Calculated properties

MgNi$_6$In$_5$ (Immm) | DFT (r2SCAN) | intensity reflection coefficient at 450 nm 34 % | intensity reflection coefficient at 550 nm 42 % | intensity reflection coefficient at 633 nm 39 % | intensity reflection coefficient at 650 nm 41 %
Mn2Si (C2/m) | DFT (r2SCAN) | net magnetization 1.61 μB/atom
BaAgAu$_4$In$_2$ (R$\bar{3}$m) | DFT (r2SCAN) | volume per atom 23.3 Å³ per atom
MgNbPd$_4$ (C2/m) | DFT (r2SCAN) | density of electronic states at ε$_F$ 0.49 per eV per atom
C12H12CdN12 (P-1), (101) surface, ending in half a plane of N over C, half a plane of N and C, from the bulk band edges | hybrid DFT (HSE06) | VBM depth below vacuum 7.17 eV
InAlPBi (P3m1) | WC | theoretical VBM–CBM gap 0.00 eV
Fm$\bar{3}$m aluminum(100)/P6/mmm niobium diboride (10$\bar{1}$1) interface | r²SCAN+rVV10 | work of separation 2.49 J/m² | minimum distance across the interface d$_{min}$ 2.17 Å | work function of the film minus that of the substrate 0.0621 eV
Er$_8$CoGa$_3$ (P6$_3$mc) | DFT (r2SCAN) | magnitude of the Ga quadrupole coupling constant 14.5 MHz | highest nuclear quadrupole resonance frequency of gallium 7.70 MHz
rock-salt gallium telluride | DFT (LDA) | volume per atom 23.6 Å³ per atom; vs experimental value: GaTe (C2/m): volume = 29.94 Å³/atom (diffraction)
Cu$_2$CdSnTeSe$_3$ (Cm) | r²SCAN+rVV10 with HSE06 band edges | p-type Fermi-level pinning energy relative to the valence band maximum 0.02 eV | E$_C$ − E$_F$ at the n-type dopability limit 0.07 eV
P63/mcm Ta5N6(0001) on F-43m GaSb(111)A | r²SCAN+rVV10 (remark: this method failed a lab check: work of separation) | work of separation 1.80 J/m²
PbP2O6 (C2/m) | PBEsol+U (remark: doubtful) | effective mass of electrons 0.58 m0
NbCoNiZn (F$\bar{4}$3m) | DFT (r2SCAN) | position of the reflectivity dip 520 nm | reflectance at the dip 46 %
Ra$_2$OIF (C2/m) | r²SCAN+rVV10 | theoretical E$_g$^dir 3.08 eV | theoretical band gap with SOC 2.83 eV
calcium ferrite-type NaTi$_2$O$_4$ | r²SCAN+U | spin polarization P of the electric current 100 %
Rb$_6$Si$_{10}$O$_{23}$ (Amm2) | DFT (r2SCAN) | hole effective mass along a 4.1 m0
Pd$_8$AuSi$_2$ (Immm) | DFT (r2SCAN) | E$_{form}$ -0.40 eV/atom
MnNi$_6$Ir$_2$ (P$\bar{1}$) | DFT (r2SCAN) | second-order elastic constant C$_{11}$ 385 GPa | second-order elastic constant C$_{12}$ 143 GPa | second-order elastic constant C$_{13}$ 123 GPa | second-order elastic constant C$_{22}$ 387 GPa | second-order elastic constant C$_{23}$ 152 GPa | second-order elastic constant C$_{33}$ 366 GPa
MnRhBi3 (Cmmm) | DFT (r2SCAN) | K$_0$ 37 GPa
BaPd(PO$_4$)$_2$ (C2/m), missing O atom, 4i Wyckoff site with reduced coordinates (0.32, 0, 0.88) | DD-RSH-CAM (remark: further charges may be stable) | (2+/1+) charge transition level above the VBM 1.43 eV | (2+/1+) charge transition level below the CBM 2.93 eV
CsNa2Be6(BO3)5 (C2) | DFT (r2SCAN) | largest ω$_{LO}$ among the polar modes 1479 cm-1
CaPt$_2$ZnSi (P4/nmm), neutral antisite Pt on the Si sublattice, 30-atom cell, μ$_i$ = μ$_i$(pure element) | SOGGA (remark: doubtful: it includes the strain energy of another functional's geometry) | defect formation energy 1.64 eV
La$_3$CuSiSe$_7$ (P6$_3$), Mg-on-Cu substitution | r²SCAN+rVV10 with HSE06 band edges (remark: further charges may be stable) | (1+/0) charge transition level above the VBM 2.23 eV | (1+/0) charge transition level below the CBM 0.04 eV
La$_2$Zn$_4$Al$_3$Si (P$\bar{4}$m2), neutral antisite Si on the Zn sublattice (site 2 of 3), 40-atom cell, μ$_i$ = μ$_i$(pure element) | DFT-PBEsol | defect formation energy -0.02 eV
Rb$_3$Cd$_2$MnCl$_9$ (P$\bar{3}$m1) | hybrid DFT (HSE06) | theoretical E$_g$^dir 3.43 eV
hafnium triselenide/hafnium diselenide van der Waals heterostructure | r²SCAN+rVV10 with HSE06 band edges (remark: this method failed a lab check: barrier for holes) | E$_v$(bottom layer) - E$_v$(top layer) -0.194 eV
GdNiCuSi$_2$ (I$\bar{4}$m2) | DFT (r2SCAN) | E$_{form}$ -0.72 eV/atom
Pn$\bar{3}$m silver oxide (110)/R$\bar{3}$m KErS$_2$(10$\bar{1}$4) interface | r²SCAN+rVV10 | work of separation 1.33 J/m² | minimum distance across the interface d$_{min}$ 2.10 Å | potential step due to the interface dipole 0.190 eV
amorphous Si56N44 at 2.637 g/cm³ | r²SCAN+rVV10 (remark: a learned potential made the glass) | elastic modulus (E) 185.927 GPa | mean bond distance 1.910 Å | formation energy -0.707 eV/atom | P -3.371 GPa
LiPtF$_6$ (R$\bar{3}$) | DFT (r2SCAN) | K$_0$ 24 GPa
sinoite (disilicon dinitride oxide), S-on-N substitution | r²SCAN with HSE06 band edges | zero-phonon line for hole capture in charge state -1 4.18 eV | emission FWHM at 300 K for hole capture in charge state -1 0.86 eV
P2$_1$2$_1$2 Pd$_7$Se$_4$(100)/I$\bar{4}$2m copper cadmium tin sulfide (103) interface | r²SCAN+rVV10 (remark: this method failed a lab check: work of separation) | work of separation 1.43 J/m²